Simulation summary

crystal  symmetry  case  functional  calculated band gap [eV]  measured
TaPt2S3Se3  P3m1  under uniaxial strain of -1.6% in the [1-100] direction  rMS-RPBEl  0.00  -
Ti6N2O  P-31m  (10-10) facet, thickness t = 4.5 Å  r2SCAN+D3(BJ)-ATM  0.00  -
Y2ScInN4  Fmmm  -  HSE06  1.88  -
γ-CuCl  -  using the r²SCAN-relaxed structure  CAM-B3LYP  5.48  band gap 3.4 eV
TiCuSi  P63/mmc  -  optB86b-vdW  0.00  -
ZrSiO4  I-4m2  -  HSE06  6.41  ZrSiO4 (body-centred tetragonal, I41/amd): band gap 6.5 eV (approximate experimental value)
Tl2SiF6  Fm-3m  in the Cs2SiF6 lattice  PBEsol  4.97  -
BaAl2S4  I422  (100) surface, 11.5 Å film  HSE06  4.42  bulk BaAl2S4 (cubic, Pa-3): band gap 4.1 eV
TlCdFBr2  P2_1/m  +0.5% biaxial strain parallel to (001)  Hartree-Fock  10.26  -
Cs2SrPu2O7  I4/mmm  -  HSE06  2.43  -
ScAl2CNO  R-3m  -  HSE06  1.10  -
Zr8MnGa2  Immm  -  r2SCAN  0.00  -
Al2TeSe2  I4_1md  -  HSE06  3.29  -
CH4N2O  Pnma  -  HSE06+D3  6.90  -
famatinite InGa3As4  -  at 6 GPa  rVV10  0.43  In0.25Ga0.75As (alloy, F-43m): band gap 1.18 eV (film, strained on GaAs, optical measurement)
Rh2TaSi  Cmcm  -  r2SCAN  0.00  -
Ru2PtCuAl2  P4/mmm  (1 1 0) facet, thickness t = 8.5 Å  HSE06  0.00  -
Ta3NbO10  Cm  -1.6% biaxial strain in the (001) plane  HSE06  3.74  -
tetragonal Cd3P2  -  -  r2SCAN  0.38  band gap 0.5 eV
Ag3Zn7Ga  P3m1  -  r2SCAN  0.00  -
half-Heusler ZrRhBi  -  -  TPSSh  1.37  -
Hg3Zn2Te5  Cm  -  r2SCAN  0.25  -
C12Cl8N4S2  C2/m  at 1 GPa  HISS  1.47  -
Be2SbN3  Cmc2_1  -  evGW0@r2SCAN  3.48  -